Computed values

Compound	Space group	experiment	Functional	Remark	Result
zirconia	C2/m	ZrO2 (P21/c): volume = 11.74 Å³/atom (diffraction)	PET-OMat-S (machine-learned potential)	-	V/N 15.1 A^3/atom
Ag1 Au1 Ba1 Zn2	Imm2	-	r²SCAN	-	wavelength of the reflectance dip 540 nm; reflectance at the dip 61 %
TaMoPtNi	Pmmm	-	HSEsol	-	V/N 14.2 A^3/atom
tungsten digermanide	I4/mmm	-	LDA	without LO-TO splitting	maximum zone-center phonon frequency (no LO-TO splitting) 275 1/cm